First-principles data

Q: What does HSE06 give for C6H6AgNO3S in P21/c, #14?
A: The theoretical smallest direct gap is 4.24 eV and the bandgap calculated with spin–orbit coupling (SOC) is 4.20 eV.

Q: What does r2SCAN+U give for Sr3LuCrO6 in R-3c, #167?
A: The theoretical smallest direct gap is 3.54 eV.

Q: What does PBE0 give for thorianite (ThO2)?
A: The theoretical smallest direct gap is 6.98 eV.
Measurements on ThO2 (Fm-3m) find an optical gap of 6.0 eV (approximate value).

Q: What does r2SCAN give for CuZn2IrO6 in P21/c, #14?
A: The theoretical smallest direct gap is 0.22 eV.

Task: estimate the HSE06 result for tetragonal SrCuO2.
Answer: theoretical smallest direct gap 2.83 eV
Experimentally, SrCuO2 (Cmcm) has a band gap of 1.42 eV (single crystal, 300 K, polarized absorption).

Task: estimate the HSE06+D3 result for cubic AlN in F-43m, #216.
Answer: theoretical smallest direct gap 5.80 eV, density 3.35 g/cm3 and E_hull (compound itself excluded from the hull) 27 meV/atom
Experiment gives AlN (F-43m) a smallest direct gap of 5.93 eV (film, spectroscopic ellipsometry). Experiment gives AlN (P63mc) a density of 3.255 g/cm³.

Q: What does HSE06 give for Na5H29I2O24 in P-1, #2?
A: The theoretical smallest direct gap is 3.89 eV, the bandgap calculated with spin–orbit coupling (SOC) is 3.89 eV and the theoretical spin-orbit-corrected direct band-gap energy is 3.89 eV.

Task: estimate the HSE06 result for Li2Cr3PaN6 in C2/m.
Answer: theoretical smallest direct gap 0.16 eV